{"formula": "RbBe2F5", "sg": "C2", "xc": "r2SCAN", "phonon contribution to the entropy (T = 50 K) [J/(mol K)]": 25.6, "phonon contribution to the entropy (T = 100 K) [J/(mol K)]": 66.4, "phonon contribution to the entropy (T = 200 K) [J/(mol K)]": 134.4, "phonon contribution to the entropy (T = 298 K) [J/(mol K)]": 188.0, "phonon contribution to the entropy (T = 600 K) [J/(mol K)]": 303.2, "phonon contribution to the entropy (T = 1000 K) [J/(mol K)]": 398.4}
{"formula": "TiVIr2", "sg": "Cmcm", "xc": "r2SCAN", "hull distance [meV/atom]": 0.0, "E_coh [eV/atom]": 6.70, "total DOS at the Fermi energy [per eV per atom]": 0.55, "Sommerfeld parameter γ from the bare DOS at EF [mJ/(mol K²)]": 5.16, "D_calc [g/cm3]": 14.01, "SOC-corrected formation energy [eV/atom]": -0.797}
{"formula": "monoclinic NiIrSe4", "sg": "C2/m, monoclinic", "xc": "r2SCAN+rVV10", "hull distance [meV/atom]": 39, "E_coh [eV/atom]": 4.23, "total DOS at the Fermi energy [per eV per atom]": 0.32, "Sommerfeld parameter γ from the bare DOS at EF [mJ/(mol K²)]": 4.50, "D_calc [g/cm3]": 8.22, "SOC-corrected formation energy [eV/atom]": -0.343}
{"formula": "tetragonal V3Co2PN", "sg": "P4/mmm, tetragonal", "xc": "r2SCAN, harmonic", "r²SCAN-calculated S_vib at 298 K [J/(mol K)]": 172.9, "highest zone-centre mode frequency from r²SCAN, neglecting LO–TO splitting [1/cm]": 626, "largest imaginary phonon frequency (r2SCAN, given as negative, 0 if none) [1/cm]": 0, "r2SCAN frequency of the lowest optical mode at Γ (negative values denote imaginary frequencies) [1/cm]": 103, "phonon DOS centroid (r2SCAN) [1/cm]": 262, "zero-point energy (ZPE) calculated with r2SCAN [meV/atom]": 48.8}
{"formula": "C40 TaSi2", "sg": "P6_422, hexagonal", "xc": "r2SCAN", "V(300 K) [Å3/atom]": 14.53, "density at 300 K [g/cm3]": 9.03, "static bulk modulus [GPa]": 194, "bulk modulus B at 0 K [GPa]": 191, "bulk modulus B at 300 K [GPa]": 188, "heat capacity Cp at 300 K [J/(mol K)]": 66.6, "observed": "volume = 14.47 Å³/atom (diffraction), density = 9.2 g/cm³, bulk modulus = 192.5 GPa (295 K, resonant ultrasound spectroscopy), heat capacity = 15.624 cal/(mol K) (298 K)"}
{"formula": "trigonal MgAs2O6", "sg": "P-31m, trigonal", "xc": "PBEsol", "lowest ω_opt(Γ) (< 0 if imaginary) [1/cm]": 187.3, "mean linear thermal expansivity at 300 K [10⁻⁶/K]": 8.453, "in-plane (⊥ c) coefficient of linear thermal expansion at 300 K [10⁻⁶/K]": 5.607, "c-axis coefficient of thermal expansion (CTE) at 300 K [10⁻⁶/K]": 14.14, "overall Grueneisen parameter (T = 300 K)": 1.175, "isobaric heat capacity Cp at T = 300 K [J/(mol K)]": 156.15}
{"formula": "tetragonal SrFeB", "sg": "P4/nmm, tetragonal", "xc": "PBEsol+DMFT", "Sommerfeld constant [mJ/(mol K²)]": 17.760}
{"formula": "Ag4Zn3Al2", "sg": "P-1", "xc": "r2SCAN", "hull distance [meV/atom]": 12, "E_coh [eV/atom]": 2.60, "total DOS at the Fermi energy [per eV per atom]": 0.21, "Sommerfeld parameter γ from the bare DOS at EF [mJ/(mol K²)]": 4.41, "D_calc [g/cm3]": 8.02}
{"formula": "CeUCu2As2O2", "sg": "P4mm", "xc": "r2SCAN", "hull distance [meV/atom]": 0.0, "E_coh [eV/atom]": 5.46, "total DOS at the Fermi energy [per eV per atom]": 0.61, "Sommerfeld parameter γ from the bare DOS at EF [mJ/(mol K²)]": 11.44, "D_calc [g/cm3]": 8.87, "SOC-corrected formation energy [eV/atom]": -1.884}
{"formula": "tetragonal Mg3TiNi4", "sg": "P4/mmm, tetragonal", "xc": "r2SCAN", "hull distance [meV/atom]": 86, "E_coh [eV/atom]": 3.75, "total DOS at the Fermi energy [per eV per atom]": 0.62, "Sommerfeld parameter γ from the bare DOS at EF [mJ/(mol K²)]": 11.68, "D_calc [g/cm3]": 5.36}
{"formula": "monoclinic Ba2GaSn3", "sg": "Cm, monoclinic", "xc": "r2SCAN", "hull distance [meV/atom]": 18, "E_coh [eV/atom]": 3.45, "total DOS at the Fermi energy [per eV per atom]": 0.43, "Sommerfeld parameter γ from the bare DOS at EF [mJ/(mol K²)]": 6.12, "D_calc [g/cm3]": 5.71, "SOC-corrected formation energy [eV/atom]": -0.668}
{"formula": "monoclinic Ta2NbTe6", "sg": "C2/m, monoclinic", "xc": "r2SCAN+rVV10", "hull distance [meV/atom]": 7, "E_coh [eV/atom]": 4.74, "total DOS at the Fermi energy [per eV per atom]": 0.40, "Sommerfeld parameter γ from the bare DOS at EF [mJ/(mol K²)]": 8.46, "D_calc [g/cm3]": 8.22, "SOC-corrected formation energy [eV/atom]": -0.462}
{"formula": "rhombohedral Mg4PtAu2", "sg": "R-3m, rhombohedral", "xc": "r2SCAN", "hull distance [meV/atom]": 2, "E_coh [eV/atom]": 3.43, "total DOS at the Fermi energy [per eV per atom]": 0.30, "Sommerfeld parameter γ from the bare DOS at EF [mJ/(mol K²)]": 4.90, "D_calc [g/cm3]": 8.80, "SOC-corrected formation energy [eV/atom]": -0.665}
{"formula": "orthorhombic BaCuSO", "sg": "Pmmm, orthorhombic", "xc": "PBEsol+DMFT", "Sommerfeld constant [mJ/(mol K²)]": 4.520}
{"formula": "chalcopyrite MgGeP2", "xc": "PET-OMAD-S (machine-learned potential)", "mean linear thermal expansivity at 300 K [10⁻⁶/K]": 3.950, "overall Grueneisen parameter (T = 300 K)": 0.478, "isobaric heat capacity Cp at T = 300 K [J/(mol K)]": 87.52, "entropy (298.15 K) [J/(mol K)]": 105.96}
{"formula": "Ti3NiIr2Ga3", "sg": "P-62m", "xc": "r2SCAN", "hull distance [meV/atom]": 0.0, "E_coh [eV/atom]": 5.41, "total DOS at the Fermi energy [per eV per atom]": 0.17, "Sommerfeld parameter γ from the bare DOS at EF [mJ/(mol K²)]": 3.69, "D_calc [g/cm3]": 10.1, "SOC-corrected formation energy [eV/atom]": -0.804}
{"formula": "monoclinic NbVC", "sg": "P2_1/m, monoclinic", "xc": "PBEsol+DMFT", "Sommerfeld constant [mJ/(mol K²)]": 4.227}
{"formula": "tetragonal TmBi2O4Cl", "sg": "P4/mmm, tetragonal", "xc": "r2SCAN", "Cv(50 K) [J/(mol K)]": 47.2, "Cv(100 K) [J/(mol K)]": 93.6, "Cv(200 K) [J/(mol K)]": 145.6, "Cv(298 K) [J/(mol K)]": 169.6, "Cv(600 K) [J/(mol K)]": 190.4, "Cv(1000 K) [J/(mol K)]": 196.0}
{"formula": "orthorhombic Sr2RhPdGa4", "sg": "Amm2, orthorhombic", "xc": "r2SCAN", "hull distance [meV/atom]": 50, "E_coh [eV/atom]": 3.72, "total DOS at the Fermi energy [per eV per atom]": 0.45, "Sommerfeld parameter γ from the bare DOS at EF [mJ/(mol K²)]": 8.40, "D_calc [g/cm3]": 6.40}
{"formula": "orthorhombic La3InS6", "sg": "P2_12_12, orthorhombic", "xc": "r2SCAN", "Cv(50 K) [J/(mol K)]": 69, "Cv(100 K) [J/(mol K)]": 152, "Cv(200 K) [J/(mol K)]": 215, "Cv(298 K) [J/(mol K)]": 233, "Cv(600 K) [J/(mol K)]": 245, "Cv(1000 K) [J/(mol K)]": 248}
{"formula": "monoclinic SnVO2", "sg": "P2_1/c, monoclinic", "xc": "PET-OMat, harmonic, on a structure that the potential relaxed and DFT didn't", "ω_upper/ω_lower of the lowest phonon gap (MLIP, 1 if none)": 1, "ZPE (MLIP) [meV/atom]": 53.9, "harmonic lattice entropy at 298 K from ML force field phonons [J/(mol K)]": 99.2}
{"formula": "orthorhombic Sr2SnN", "sg": "Cmcm, orthorhombic", "xc": "r2SCAN+rVV10", "hull distance [meV/atom]": 78, "E_coh [eV/atom]": 3.78, "total DOS at the Fermi energy [per eV per atom]": 0.24, "Sommerfeld parameter γ from the bare DOS at EF [mJ/(mol K²)]": 2.24, "D_calc [g/cm3]": 5.07, "SOC-corrected formation energy [eV/atom]": -0.744}
{"formula": "La4GaAl", "sg": "C2/m", "xc": "r2SCAN", "hull distance [meV/atom]": 59, "E_coh [eV/atom]": 4.05, "total DOS at the Fermi energy [per eV per atom]": 0.74, "Sommerfeld parameter γ from the bare DOS at EF [mJ/(mol K²)]": 10.44, "D_calc [g/cm3]": 6.09}
{"formula": "HfZr2TiN", "sg": "P4/mmm", "xc": "r2SCAN", "hull distance [meV/atom]": 93, "E_coh [eV/atom]": 6.22, "total DOS at the Fermi energy [per eV per atom]": 1.02, "Sommerfeld parameter γ from the bare DOS at EF [mJ/(mol K²)]": 12.00, "D_calc [g/cm3]": 8.02, "SOC-corrected formation energy [eV/atom]": -0.779}